At the PET-OMat-S (machine-learned potential) level, Ni5Pd [P4/mmm] (remark: without LO-TO splitting) shows a maximum zone-center phonon frequency (no LO-TO splitting) of 277 cm-1.

According to r2SCAN, LaRu2P2 [I4/mmm] (remark: without LO-TO splitting) has a maximum zone-center phonon frequency (no LO-TO splitting) of 397 cm-1.

At the PET-OMat-S+D3(BJ) (machine-learned potential) level, GeBiTe3 [R-3] (+1.5% uniaxial strain along [1-100]) (remark: without LO-TO splitting) shows a maximum zone-center phonon frequency (no LO-TO splitting) of 277 cm-1.

According to r2SCAN, AsCdGaS [R3m] (remark: without LO-TO splitting) has a maximum zone-center phonon frequency (no LO-TO splitting) of 312 cm-1.

According to PBEsol, Sc2SbSe [P-6m2] (remark: without LO-TO splitting) has a maximum zone-center phonon frequency (no LO-TO splitting) of 270 cm-1.

According to r2SCAN, Ba2O6SrW [C2/m] (remark: without LO-TO splitting) has a maximum zone-center phonon frequency (no LO-TO splitting) of 812 cm-1.

At the HSE06 level, Ca2FeO6Zr [Fm-3m] (lattice parameters set to Ba2ZrFeO6 values) (remark: without LO-TO splitting) shows a maximum zone-center phonon frequency (no LO-TO splitting) of 738 cm-1.

According to rVV10, C10H4Cl5NO2S [P-1] (-3% axial strain in the [001] direction) (remark: without LO-TO splitting) has a maximum zone-center phonon frequency (no LO-TO splitting) of 3125 cm-1.

At the GFN1-xTB (tight binding) level, Be3Se4Zn [P-43m] (at 7.5 GPa) (remark: without LO-TO splitting) shows a maximum zone-center phonon frequency (no LO-TO splitting) of 611 cm-1.

At the r2SCAN level, germanium carbide [P42/mnm] (lattice parameters set to SiC values) (remark: without LO-TO splitting) shows a maximum zone-center phonon frequency (no LO-TO splitting) of 983 cm-1.

According to r2SCAN, Ag3Ba2Ga [Pmm2] (remark: without LO-TO splitting) has a maximum zone-center phonon frequency (no LO-TO splitting) of 158 cm-1.

According to PBEsol, CHf2Sn MAX phase (remark: without LO-TO splitting) has a maximum zone-center phonon frequency (no LO-TO splitting) of 598 cm-1.

According to PBEsol, FrBa2F5 [I4/mmm] (on the lattice of FrPb2F5) (remark: without LO-TO splitting) has a maximum zone-center phonon frequency (no LO-TO splitting) of 369 cm-1.

At the r2SCAN level, F6HgNa3 [R3] (at 12 GPa) (remark: without LO-TO splitting) shows a maximum zone-center phonon frequency (no LO-TO splitting) of 475 cm-1.

At the PET-MAD-S 1.6 (machine-learned potential) level, CHfTi [P4/nmm] (remark: without LO-TO splitting) shows a maximum zone-center phonon frequency (no LO-TO splitting) of 468 cm-1.

According to r2SCAN, PPdSr [P63/mmc] (remark: without LO-TO splitting) has a maximum zone-center phonon frequency (no LO-TO splitting) of 301 cm-1.

At the r2SCAN level, AsBiGe2Se5 [Cm] (remark: without LO-TO splitting) shows a maximum zone-center phonon frequency (no LO-TO splitting) of 236 cm-1.

At the PBEsol level, Al5Sc6Zn [Cmmm] (remark: without LO-TO splitting) shows a maximum zone-center phonon frequency (no LO-TO splitting) of 335 cm-1.

According to PET-OMat-S (machine-learned potential), Al4CuNi [C2/m] (remark: without LO-TO splitting) has a maximum zone-center phonon frequency (no LO-TO splitting) of 394 cm-1.

According to PBEsol, PbSbSc2 [R-3m] (remark: without LO-TO splitting) has a maximum zone-center phonon frequency (no LO-TO splitting) of 239 cm-1.

At the SevenNet-l3i5 (machine-learned potential) level, Ag3LaPd2 [P6/mmm] (remark: without LO-TO splitting) shows a maximum zone-center phonon frequency (no LO-TO splitting) of 218 cm-1.

According to PET-OMat-S (machine-learned potential), Ir2Si4Zr3 [C2/m] (remark: without LO-TO splitting) has a maximum zone-center phonon frequency (no LO-TO splitting) of 444 cm-1.

At the PBEsol level, Cd3MgS2Te2 [P3m1] (remark: without LO-TO splitting) shows a maximum zone-center phonon frequency (no LO-TO splitting) of 357 cm-1.

According to r²SCAN+U, BaCoNd2O5 [Immm] (remark: has imaginary modes; without LO-TO splitting) has a maximum zone-center phonon frequency (no LO-TO splitting) of 711 cm-1.

According to r2SCAN, cubic perovskite SRO (remark: has imaginary modes; without LO-TO splitting) has a maximum zone-center phonon frequency (no LO-TO splitting) of 578 cm-1.

At the PET-MAD-S 1.6 (machine-learned potential) level, Au4SnSiBi4 [Pm] (+0.75% biaxial strain in the (001) plane) (remark: without LO-TO splitting) shows a maximum zone-center phonon frequency (no LO-TO splitting) of 322 cm-1.

According to SevenNet-0 (machine-learned potential), AgTiZn [P-6m2] (lattice parameters set to HfAgZn values) (remark: without LO-TO splitting) has a maximum zone-center phonon frequency (no LO-TO splitting) of 174 cm-1.

At the r2SCAN level, In4O9Sc2 [P-3c1] (remark: without LO-TO splitting) shows a maximum zone-center phonon frequency (no LO-TO splitting) of 643 cm-1.

At the GFN1-xTB (tight binding) level, 1T-PtS2 [P-3m1] (+2.25% shear strain between [1-100] and [0001]) (remark: doubtful: it relaxed to a cell whose proportions differ from the given one's by over 8%; without LO-TO splitting) shows a maximum zone-center phonon frequency (no LO-TO splitting) of 315 cm-1. When PtS2 (P-3m1) is measured, the highest zone-centre phonon is 343 cm⁻¹ (film, Raman).

At the r2SCAN level, ordered ZnS0.2Se0.8 [I-4] (remark: without LO-TO splitting) shows a maximum zone-center phonon frequency (no LO-TO splitting) of 298 cm-1.

At the HSE06+D3 level, C2HgN2Se2 [P21/c] (remark: without LO-TO splitting) shows a maximum zone-center phonon frequency (no LO-TO splitting) of 2284 cm-1.

According to PBEsol, BeCdZn2S4 [R3m] (remark: without LO-TO splitting) has a maximum zone-center phonon frequency (no LO-TO splitting) of 597 cm-1.